DFT-r2SCAN gives orthorhombic strontium vanadium antimonide (Sr₅VSb₄) [Cmc2₁, #36] a D_calc of 4.25 g/cm^3, a ΔE vs. competing phases of 170 meV atom⁻¹, an atomisation energy per atom of 3.34 eV per atom and a density of states at the Fermi energy of 0.05 per eV per atom.

DFT-r2SCAN predicts that hexagonal Sc-Pd-Pt-In compound Sc₃PdPt₂In₃(101̄0) [P6̄2m, #189] (outermost layer half a plane of ScPdIn, subsurface In) has a specific surface energy of 1.43 J/m^2.

DFT-r2SCAN predicts that tetragonal Ba-Mg-Al compound Ba₆MgAl [I4/mmm, #139] has a plasma frequency ωp of 1.22 eV, a vF,rms of 2.28 ×10⁵ m/s, a ρ·λ of 82.1 ×10⁻¹⁶ Ω m², a lowest plasma frequency ωp of 0.59 eV, a maximum Drude plasma frequency of 1.43 eV and a best-axis ρλ of 61.2 ×10⁻¹⁶ Ω m².

DFT-r2SCAN gives rhombohedral Pt-Cu compound Pt₂Cu₃ [R3̄m, #166] a modulus of rigidity (G) of 78 GPa and a Young's modulus of elasticity of 209 GPa.

HSE06 with spin–orbit coupling gives p-type carriers in orthorhombic barium yttrium indium oxide (Ba₂YInO₅) [Cmc2₁, #36] (remark: The holes are so heavy that they may hop rather than move in bands, which the calculation assumes) a thermopower at 300 K for a doping level of 1e+18 cm⁻³ of 682 uV/K, a thermopower at 300 K for a doping level of 1e+19 cm⁻³ of 484 uV/K, a thermopower at 300 K for a doping level of 1e+20 cm⁻³ of 293 uV/K and a thermopower at 300 K for a doping level of 1e+21 cm⁻³ of 142 uV/K.

DFT-r2SCAN predicts that monoclinic Nb-Pd-Pt compound Nb₂PdPt₆ [C2/m, #12] has an ε1 at 633 nm of 1.1 and an imaginary dielectric function ε2(633 nm) of 31.

DFT-r2SCAN gives Fe5Sn [Cmmm] a minimum optical phonon frequency ω_min at the Γ point (imaginary modes negative) of 110.0 cm^-1.

r²SCAN+U gives MgTi3V5O16 [P1] a ΔHf of -2.75 eV per atom.

DFT-r2SCAN predicts that triclinic Ta-Nb compound Ta₁₀Nb₃ [P1̄, #2] (pressure: 12 GPa) has a density of states within about 0.4 eV of the Fermi energy of 1.210 states/eV per atom.

r²SCAN+U gives monoclinic ZnCoP₂O₇ [C2, #5] an average spin moment per Co atom including induced moments of 3 μB.

r²SCAN+rVV10 gives Cs2IrOCl5 [Cmcm] (at 300 K) a median free path of the heat carriers of 9.9 nm, a median speed of heat-carrying phonons of 1.4 km s⁻¹ and a median relaxation time of heat-carrying phonons of 6.6 ps.

r²SCAN with spin–orbit coupling gives orthorhombic lithium lanthanum germanide (LiLaGe₂) [Pnma, #62] (remark: The undoped crystal's own electrons and holes change the coefficient by 10 μV/K or more up to 10²¹ per cm³ at 300 K, up to 10²¹ at 600 K and up to 10²¹ at 900 K, and the second set's often at heavier doping and lower temperature too. Those values, of which some even have their sign reversed, hang on the overlap, and on giving electrons and holes the same relaxation time. r2SCAN can close a real gap. HSE06 gives these bands no gap) an undoped conductivity σ along lattice vector a divided by scattering time τ at 300 K of 57 ×10¹⁸ per Ω m s, an undoped conductivity σ along lattice vector a divided by scattering time τ at 600 K of 56 ×10¹⁸ per Ω m s, an undoped conductivity σ along lattice vector a divided by scattering time τ at 900 K of 55 ×10¹⁸ per Ω m s, an intrinsic σ/τ along b at 300 K of 140 ×10¹⁸ per Ω m s, an intrinsic σ/τ along b at 600 K of 150 ×10¹⁸ per Ω m s and an intrinsic σ/τ along b at 900 K of 150 ×10¹⁸ per Ω m s.

MACE-MPA-0 (machine-learned potential) gives the (101) surface of Hf4FeGa [P4/mcc] (8.3 Å film) a specific surface energy of 1.77 J/m^2.

optB88-vdW predicts that Co2Cu2Al3 [I4mm] (remark: doubtful: it includes the strain energy of another functional's geometry) has a ΔHf of -0.33 eV per atom.

r²SCAN+rVV10 gives monoclinic bismuth scandium sulfide (BiScS₃) [P2₁/m, #11] (at T = 300 K) a median free path of the heat carriers of 28 nm, a median speed of heat-carrying phonons of 2.1 km s⁻¹ and a median relaxation time of heat-carrying phonons of 15 ps.

r²SCAN+U+rVV10 predicts that monoclinic strontium cobalt bromide (SrCo₂Br₆) [C2/c, #15] has an electron occupation of the 3d subshell per cobalt atom of 7.3, a VBM-referenced center of mass of the occupied Co 3d partial DOS of -3.43 eV, an electron occupation of the 4p subshell per bromine atom of 5.6 and a VBM-referenced center of mass of the occupied Br 4p partial DOS of -1.75 eV.

r²SCAN shifted to the HSE06 gap gives orthorhombic LiEr₂(SO₄)₂F₃ [Pbcn, #60] (remark: 4f levels left out) a photon energy hν at the 1 per micron onset of direct absorption of 8.31 eV, a theoretical blueshift of the absorption onset from the bandgap of 0.13 eV, a photon energy hν at the 10 per micron onset of direct absorption of 8.45 eV, an α_direct at λ = 589 nm of 0.00 per μm and an ideal PCE at 0.5 μm absorber thickness (direct transitions only) of 0.0 %.

DFT-r2SCAN predicts that double perovskite NaLa₂TaO₆ has a minimum optical phonon frequency ω_min at the Γ point (imaginary modes negative) of 62.59 cm^-1.

DFT-r2SCAN gives triclinic CuSeO₃ (cupric selenite) [P1̄, #2] a volume of 13.5 Å3/atom. In experiments on it, the volume is 13.20 Å³/atom (diffraction).

r²SCAN+rVV10 gives In4AsP3 [Amm2] a vibrational Helmholtz energy A_vib at 50 K of 35 meV atom⁻¹, a vibrational Helmholtz energy A_vib at 100 K of 30 meV atom⁻¹, a vibrational Helmholtz energy A_vib at 200 K of 11 meV atom⁻¹, a vibrational Helmholtz energy A_vib at 298 K of -19 meV atom⁻¹, a vibrational Helmholtz energy A_vib at 600 K of -152 meV atom⁻¹ and a vibrational Helmholtz energy A_vib at 1000 K of -387 meV atom⁻¹.

r²SCAN shifted to the HSE06 gap with spin–orbit coupling predicts that Rb5TlI6 [C2/m] has a photon energy hν at the 1 per micron onset of direct absorption of 4.20 eV, a theoretical blueshift of the absorption onset from the bandgap of 0.02 eV, a photon energy hν at the 10 per micron onset of direct absorption of 4.21 eV, an α_direct at λ = 589 nm of 0.00 per μm and an ideal PCE at 0.5 μm absorber thickness (direct transitions only) of 0.0 %.

r²SCAN+rVV10 predicts that triclinic Ge₄Se₃S(11̄2) [P1̄, #2] (outermost layer SeS, subsurface 2 Se and 4 Ge, from the bulk band edges) has a surface ionization energy of 5.34 eV.

DFT-HSE06 predicts that O'3-sodium nickel dioxide [C2/m, #12] has an aggregate shear modulus of 83.6 GPa, a Young's modulus (isotropic average) of 206 GPa, an orientation-averaged Poisson's ratio of 0.231, an elastic stiffness constant C11 of 212 GPa, an elastic stiffness constant C12 of 72.1 GPa and an elastic stiffness constant C13 of 54.1 GPa.

DFT-r2SCAN gives orthorhombic Li₂GeO₃ (lithium metagermanate) [Cmc2₁, #36] (at T = 300 K) a κL along a in a single 100 nm grain of 5.6 W/(m·K), a κL along b in a single 100 nm grain of 7.1 W/(m·K) and a single-grain lattice thermal conductivity κl (c axis, 100 nm grain) of 11 W/(m·K).

r²SCAN with HSE06 band edges predicts that O vacancy in ZnTa2O6 [P42/mnm] (site 4f at 0.31 0.31 0, in the growth that favours it most) (remark: further charges may be stable) has a formation energy in the +2 charge state with the Fermi level at the valence band maximum of -4.39 eV, a formation energy in the +1 charge state with the Fermi level at the valence band maximum of -0.65 eV and a formation energy in the 0 charge state with the Fermi level at the valence band maximum of 2.30 eV.

DFT-PBEsol gives half-Heusler TiPdGe a volume of 17.0 Å3/atom. As measured, TiPdGe (P-62m) has a volume of 15.52 Å³/atom (293 K, diffraction).

DFT-r2SCAN predicts that ZrSnO4 [I-4m2] (remark: signs depend on the cell's orientation) has a piezoelectric stress coefficient e15 of -0.01 C/m² and a piezoelectric stress coefficient e31 of -0.29 C/m².

DFT-HSE06 gives triclinic Cu₂Fe₃Sn(PO₄)₆ [P1, #1] a theoretical minimum direct band gap of 0.21 eV.

mTASK gives an atomically thin sheet of triclinic indium selenide (InSe₃) [P1, #1] (1 ML) (remark: doubtful) a surface ionization energy of 5.36 eV.

DFT-r2SCAN predicts that a neutral La vacancy in hexagonal La-Au-In compound LaAuIn [P6̄2m, #189] (La-rich regime) has a ΔEf of 3.07 eV.

r²SCAN+rVV10 gives Pm3̄m TiTc (111) on a Pmn2₁ silver thiophosphate (010) substrate (remark: this method failed a lab check: work of separation) a work of interfacial separation of 2.89 J/m^2.

DFT-r2SCAN predicts that monoclinic Sc-Ni-Rh compound Sc₃NiRh [P2₁/m, #11] has a main component Vzz of the EFG tensor at Ni of -3.78 ×10²¹ V/m², an asymmetry parameter of the electric field gradient at Ni of 0.35, a magnitude of CQ(Ni) of 14.8 MHz, a highest ν_NQR(Ni) of 7.55 MHz, a main component Vzz of the EFG tensor at Rh of -10.5 ×10²¹ V/m² and an asymmetry parameter of the electric field gradient at Rh of 0.23.